First-principles data

Within HSE06 hybrid DFT, Li4Ni5O10 (P-1) is found to have a theoretical smallest valence-to-conduction band separation at the same k-point of 2.22 eV.

Within HSE06 hybrid DFT, NiVF6 (P-1, #2) is found to have a theoretical smallest valence-to-conduction band separation at the same k-point of 3.32 eV.

Within HSE06 hybrid DFT, RbPrF4 (Pnma, #62) (remark: 4f levels left out) is found to have a theoretical smallest valence-to-conduction band separation at the same k-point of 9.33 eV.

Ag2(SH)Cl (P4mm) was studied in HSE06 hybrid DFT, where its theoretical smallest valence-to-conduction band separation at the same k-point equals 3.88 eV and its theoretical electronic band gap Eg with SOC included equals 2.22 eV.

Within GW (G0W0@r2SCAN), GaAlO3 (R32) is found to have a theoretical smallest valence-to-conduction band separation at the same k-point of 7.22 eV, a Z_VBM of 0.80, a renormalisation factor Z at the conduction-band minimum of 0.85, a theoretical electronic band gap Eg with SOC included of 7.06 eV and a theoretical direct band gap with SOC of 7.22 eV. Measurements on GaAlO3 (alloy, R-3c) find a band gap of 6.45 eV (film, XPS energy-loss onset).

Within HSE06 hybrid DFT, TlGaCr2O8 (P-3m1, #164) is found to have a theoretical smallest valence-to-conduction band separation at the same k-point of 3.92 eV, a theoretical electronic band gap Eg with SOC included of 3.88 eV and a theoretical direct band gap with SOC of 3.88 eV.

Within HSE06 hybrid DFT, K2AgPSe4 (Fddd, #70) is found to have a theoretical smallest valence-to-conduction band separation at the same k-point of 2.63 eV and a theoretical electronic band gap Eg with SOC included of 2.29 eV.

YLF (LiYF4) was studied in revPBE+D3, where its theoretical smallest valence-to-conduction band separation at the same k-point equals 8.24 eV. Measurements on it find a band gap of 10.0 eV (scheelite).

Within HSE06 hybrid DFT, MgMn2(PO4)2 (C2/c) is found to have a theoretical smallest valence-to-conduction band separation at the same k-point of 4.77 eV.

NdTiTe3 (Cmcm, #63) was studied in HSE06+D3 (remark: 4f levels left out), where its theoretical smallest valence-to-conduction band separation at the same k-point equals 0.60 eV.

Within HSE06 hybrid DFT, Rb2CoNp3O12 (R-3m, #166) is found to have a theoretical smallest valence-to-conduction band separation at the same k-point of 2.74 eV.

Fe3Se4S2 (Pm) was studied in HSE06 hybrid DFT, where its theoretical smallest valence-to-conduction band separation at the same k-point equals 1.53 eV and its theoretical electronic band gap Eg with SOC included equals 1.52 eV.

Within HSE06 hybrid DFT, CaCeCuSe3 (Cmcm) is found to have a theoretical smallest valence-to-conduction band separation at the same k-point of 2.22 eV.

Within HSE06 hybrid DFT, La4Zr3O12 (P1, #1) is found to have a theoretical smallest valence-to-conduction band separation at the same k-point of 5.54 eV and a theoretical electronic band gap Eg with SOC included of 5.46 eV.

Within HSE06 hybrid DFT, La2Ti3O9 (I23) is found to have a theoretical smallest valence-to-conduction band separation at the same k-point of 3.46 eV and a theoretical electronic band gap Eg with SOC included of 3.44 eV.

K3Tl3MgBr8 (R-3m, #166) was studied in HSE06 hybrid DFT, where its theoretical smallest valence-to-conduction band separation at the same k-point equals 4.30 eV, its theoretical electronic band gap Eg with SOC included equals 4.04 eV and its theoretical direct band gap with SOC equals 4.04 eV.

Within HSEsol, TbTiO3F (P2_1/c, #14) (remark: 4f levels left out) is found to have a theoretical smallest valence-to-conduction band separation at the same k-point of 5.06 eV.

NbV3O10 (P2_1, #4) was studied in r2SCAN+U, where its theoretical smallest valence-to-conduction band separation at the same k-point equals 2.21 eV.

Rb3SbSe4 (I-43m) was studied in HSE06 hybrid DFT, where its theoretical smallest valence-to-conduction band separation at the same k-point equals 2.57 eV, its theoretical electronic band gap Eg with SOC included equals 2.52 eV and its theoretical direct band gap with SOC equals 2.52 eV.

Mg6VO8 (Fm-3m, #225) was studied in HSE06 hybrid DFT, where its theoretical smallest valence-to-conduction band separation at the same k-point equals 2.76 eV.

Within HSE06 hybrid DFT, LiAt (P6_3mc, #186) is found to have a theoretical smallest valence-to-conduction band separation at the same k-point of 4.11 eV, a theoretical electronic band gap Eg with SOC included of 3.12 eV and a theoretical direct band gap with SOC of 3.12 eV.

Tl2UO2S2 (C2/m) was studied in r2SCAN+rVV10, where its theoretical smallest valence-to-conduction band separation at the same k-point equals 1.14 eV and its theoretical electronic band gap Eg with SOC included equals 0.72 eV.

Within HSE06 hybrid DFT, Na2Ga2Te3S (C2, #5) is found to have a theoretical smallest valence-to-conduction band separation at the same k-point of 2.61 eV, a theoretical electronic band gap Eg with SOC included of 2.47 eV and a theoretical direct band gap with SOC of 2.47 eV.

TlIn3O3(OH)5F (Pmn2_1, #31) was studied in HSE06+D3, where its theoretical smallest valence-to-conduction band separation at the same k-point equals 2.52 eV, its theoretical electronic band gap Eg with SOC included equals 2.50 eV, its density ρ equals 6.20 g cm⁻³ and its E_compound − E_competing phases equals 17 meV atom⁻¹.

Within HSE06 hybrid DFT, Mn2Fe5Si8O24 (Pnnm, #58) is found to have a theoretical smallest valence-to-conduction band separation at the same k-point of 1.75 eV.

Within HSE06 hybrid DFT, K2Na3InO4 (Pnnm, #58) is found to have a theoretical smallest valence-to-conduction band separation at the same k-point of 3.51 eV and a theoretical electronic band gap Eg with SOC included of 3.51 eV.

Within GW (G0W0@r2SCAN), β-CoB4O7 is found to have a theoretical smallest valence-to-conduction band separation at the same k-point of 5.40 eV, a theoretical electronic band gap Eg with SOC included of 5.36 eV, a Z_VBM of 0.74 and a renormalisation factor Z at the conduction-band minimum of 0.74.

Within HSE06 hybrid DFT, La2YRhO6 (P2_1/c, #14) is found to have a theoretical smallest valence-to-conduction band separation at the same k-point of 3.73 eV and a theoretical electronic band gap Eg with SOC included of 3.61 eV.

Within HSE06 hybrid DFT, Y2AgAuS4 (P-6m2, #187) is found to have a theoretical smallest valence-to-conduction band separation at the same k-point of 3.07 eV, a theoretical electronic band gap Eg with SOC included of 2.68 eV and a theoretical direct band gap with SOC of 2.96 eV.

Na2Al2O(BO3)2 (Cc, #9) was studied in HSE06 hybrid DFT, where its theoretical smallest valence-to-conduction band separation at the same k-point equals 6.52 eV and its theoretical electronic band gap Eg with SOC included equals 6.35 eV.

CoFeGe2O6 (C2/c, #15) was studied in HSE06 hybrid DFT, where its theoretical smallest valence-to-conduction band separation at the same k-point equals 1.61 eV.

PbMgMnCl6 (P-31c) was studied in HSE06 hybrid DFT, where its theoretical smallest valence-to-conduction band separation at the same k-point equals 4.71 eV and its theoretical electronic band gap Eg with SOC included equals 3.77 eV.